crystal; symmetry; system; theory; result; experimental value
TaLi3O4; C2/m, no. 12; -3% biaxial strain in the (001) plane; HSE06 hybrid DFT; calculated E_g 3.71 eV; unstrained TaLi3O4 (alloy, Fm-3m): band gap = 4.65 eV
Cs4NaAu3; Pmm2; -; r2SCAN meta-GGA; "optical reflectivity R at 450 nm 21 %; optical reflectivity R at 550 nm 25 %; optical reflectivity R at 633 nm 25 %; optical reflectivity R at 650 nm 26 %"; -
Au6AgV; P4/mmm, no. 123; -; r2SCAN meta-GGA; "PDOS(E_F) of vanadium 3d orbitals per eV per atom of V 2.44; PDOS(E_F) of silver 4d orbitals per eV per atom of Ag 0.034; PDOS(E_F) of gold 5d orbitals per eV per atom of Au 0.17"; -
Ca5V3O13; P63/m; -; HSE06 hybrid DFT; calculated E_g 3.48 eV; -